DFT results

EAM (force field) run on AgPt7 [R-3m], at 2.5 GPa finished: V/N = 15.0 A^3/atom
TPSS run on Li2CdSnSe2Te2 [C2] finished: V/N = 29.8 A^3/atom
HSE06+D3(BJ) run on I8Br3Cl [P1] finished: V/N = 37.8 A^3/atom
HSE run on CaAuO2 [C2/m] finished: V/N = 14.2 A^3/atom
r²SCAN+U run on V5O12 [C2] finished: V/N = 13.9 A^3/atom
MACE-MPA-0+D3(BJ) (machine-learned potential) run on CsBaGaCl6 [P312] finished: V/N = 36.8 A^3/atom
r²SCAN run on NaLiMgTe2 [P3m1] finished: V/N = 28.1 A^3/atom
MACE-MPA-0 (machine-learned potential) run on Pd2AuBi4 [R-3m] finished: V/N = 25.8 A^3/atom
r²SCAN+rVV10 run on C6H4CuN4O2 [P212121] finished: V/N = 10.6 A^3/atom [experiment: volume 11.33 Å³/atom (294 K, diffraction)]
HSE run on NiPdAu2Sn8 [I4/mmm] finished: V/N = 23.3 A^3/atom
r²SCAN run on Sm2Fe12P7 [P-6] finished: V/N = 12.9 A^3/atom
r²SCAN+D3(BJ) run on 3R-MoSe2 [R3m], -1.2% biaxial strain in the (0001) plane finished: V/N = 20.1 A^3/atom
GGA-PBEsol run on SrTiV2O8 [P-3m1], ε_biax = +2.4% in the (11-20) plane finished: V/N = 14.9 A^3/atom
HSE run on AgAlS2 [P3m1], [11-20] axis strained uniaxially by -1% finished: V/N = 18.3 A^3/atom [experiment: unstrained AgAlS2 (P3m1): volume 18.14 Å³/atom (diffraction)]
r²SCAN run on IrSi2 [Fm-3m] finished: V/N = 15.2 A^3/atom
rVV10 run on C6H5ClN2 [P-1] finished: V/N = 11.3 A^3/atom [experiment: volume 12.61 Å³/atom (123 K, diffraction)]
HSE run on CsRb2InBr4 [P2/m] finished: V/N = 43.0 A^3/atom
rVV10 run on ZnBr2 [I41/acd] finished: V/N = 29.1 A^3/atom [experiment: volume 29.42 Å³/atom (diffraction)]
HSE run on Ag2Au [I4/mmm], ε_biax = +1% in the (001) plane finished: V/N = 17.7 A^3/atom
PET-OMat-S+D3(BJ) (machine-learned potential) run on Al2CS [I-42d] finished: V/N = 15.1 A^3/atom
GGA-PBEsol run on Mn2PtCu [F222] (remark: not the ground state) finished: V/N = 13.3 A^3/atom
r²SCAN run on GeSi2 [P-3m1], under 1 GPa finished: V/N = 20.7 A^3/atom
GGA-PBEsol run on Ta2TiCN2 [Ama2] finished: V/N = 11.1 A^3/atom
r²SCAN run on NaSrBi [P-62m] finished: V/N = 33.6 A^3/atom